Computed values

1. ordered Ba₀.₅Ca₀.₅Fe₂O₄(0001) surface [P-31m, trigonal], terminated by half a plane of BaO₂, with 2 Fe beneath, from the bulk band edges: r2SCAN+U surface ionisation energy 5.70 eV
2. copper selenate(120) surface [P2₁/m, monoclinic], O-terminated, with O beneath, from the bulk band edges: HSE06 surface ionisation energy 9.21 eV
3. Ca₂In₂S₅, 2D form, two layers, turned 180°, S over S: r2SCAN+rVV10 ionisation energy 5.90 eV
4. KCrP₂S₇(10-1) surface [C2, monoclinic], S-terminated, with S, P, S, KCrS₃, S and P beneath, from the bulk band edges: HSE06 surface ionisation energy 6.61 eV
5. orthorhombic lanthanum gallate(011) surface [Pnma, orthorhombic], terminated by half a plane of O, with half a plane of Ga, half a plane of O and LaO beneath, from the bulk band edges: HSE06 surface ionisation energy 7.58 eV
6. Be2Ge2As3P [C2], (100) surface, ending in half a plane of As over BeGe, from the bulk band edges: r2SCAN surface ionisation energy 5.35 eV
7. KZn(HPO4)(H2PO4)·H2O [P-1], (001) surface, ending in H over H2O2, from the bulk band edges: HSE06 surface ionisation energy 8.16 eV
8. ordered Sr₀.₃₇₅Ca₀.₆₂₅MnO₃(010) surface [Pmc2₁, orthorhombic]: r2SCAN+U surface ionisation energy 6.37 eV
9. ZnInAlTe₃Se(001) surface [P1, triclinic], terminated by half a plane of In, with Te beneath, from the bulk band edges: HSE06 surface ionisation energy 5.27 eV
10. gallium vanadate(110) surface [Cmcm, orthorhombic], 9.2 Å film: vdW-DF-C09 surface ionisation energy 4.15 eV
11. Nd3Si2S8Br [C2/c], (001) surface, ending in Si over S, from the bulk band edges: HSE06 (remark: 4f levels left out) surface ionisation energy 6.78 eV
12. BaAu2S2 [I41/amd], (101) surface, ending in half a plane of Au over BaS, from the bulk band edges: HSE06 surface ionisation energy 4.94 eV
13. BaGa₂As₂(121) surface [P2₁/c, monoclinic], Ga-terminated, with Ga and BaGaAs beneath, from the bulk band edges: r2SCAN+rVV10 surface ionisation energy 4.04 eV
14. Bi₂NiGaO₆(0001) surface [R3, rhombohedral], Bi-terminated, with 3 O beneath, from the bulk band edges: r2SCAN surface ionisation energy 3.96 eV
15. TiGeTe₄ [Cmc2₁, orthorhombic], 2D form, 1 layer: BEEF-vdW surface ionisation energy 4.81 eV
16. RbCaBr3 [Pnma], (010) surface, ending in half a plane of RbBr over Br, from the bulk band edges: HSE06 surface ionisation energy 7.13 eV
17. BaZrO3 [I4/mcm], (001) surface, ending in ZrO2 over BaO, from the bulk band edges: r2SCAN surface ionisation energy 5.70 eV
18. NaMn₂FeO₆(001) surface [C2/m, monoclinic]: r2SCAN+U surface ionisation energy 4.50 eV
19. Ba₃Hf₂S₇(101) surface [I4/mmm, tetragonal], terminated by half a plane of S, with HfS, S and Ba beneath, from the bulk band edges: HSE06 surface ionisation energy 5.64 eV
20. Sr2La2Cr3MoO12 [C2/m], (001) surface, ending in half a plane of Cr over O, from the bulk band edges: r2SCAN+U surface ionisation energy 3.41 eV
21. ordered Ba₀.₂₅Sr₀.₇₅O(210) surface [Pm-3m, cubic], Sr₂O₂-terminated, with BaSrO₂ beneath, from the bulk band edges: HSE06 surface ionisation energy 3.86 eV
22. Cs₃B₆H₁₂Se₄Br(10-10) surface [P6₃mc, hexagonal], terminated by half a plane of H₂Br₂, with 2 H beneath, from the bulk band edges: r2SCAN surface ionisation energy 6.36 eV
23. alpha-calcium borohydride(011) surface [Fddd, orthorhombic], B-terminated, with 3 H beneath, from the bulk band edges: r2SCAN surface ionisation energy 8.37 eV
24. Na₄GaAl₂Si₃O₁₂Br(010) surface [Cc, monoclinic]: r2SCAN surface ionisation energy 5.75 eV
25. CaZnPH(11-20) surface [R-3m, rhombohedral], 6.0 Å film: PBEsol surface ionisation energy 4.12 eV
26. Ir₃Si₇(111) surface [Im-3m, cubic], terminated by half a plane of Si, with Ir₃Si₃ beneath, from the bulk band edges: r2SCAN surface ionisation energy 4.77 eV
27. germanium monosulfide(103) surface [P4/nmm, tetragonal], S-terminated, with Ge and S beneath, from the bulk band edges: r2SCAN+rVV10 surface ionisation energy 4.57 eV; vs lab value: GeS (orthorhombic (GeS-type, Pnma)): surface ionisation energy = 5.7 eV (photoemission)
28. CdZn3Se4 [P-43m], (210) surface, ending in half a plane of Zn over Se, Zn (out of CdZn) and Se, from the bulk band edges: r2SCAN surface ionisation energy 5.72 eV
29. SrAlNbO₅(10-2) surface [C2/c, monoclinic], terminated by 2 O, with SrAlNbO beneath, from the bulk band edges: HSE06 surface ionisation energy 7.73 eV
30. Rb2Cu(H2P2O7)2·2H2O [P-1], (100) surface, ending in H (out of HO) over O (out of HO) and Rb, from the bulk band edges: HSE06 surface ionisation energy 7.23 eV
31. Ag₂CdP₂S₆, neutral P-on-Ag antisite (P_Ag) in a sheet, 33-atom cell: LDA (remark: doubtful) ionisation energy 5.38 eV
32. K₂NaGaP₂(101) surface [Ibam, orthorhombic], P-terminated, with K₂NaGa beneath, from the bulk band edges: r2SCAN+rVV10 surface ionisation energy 3.58 eV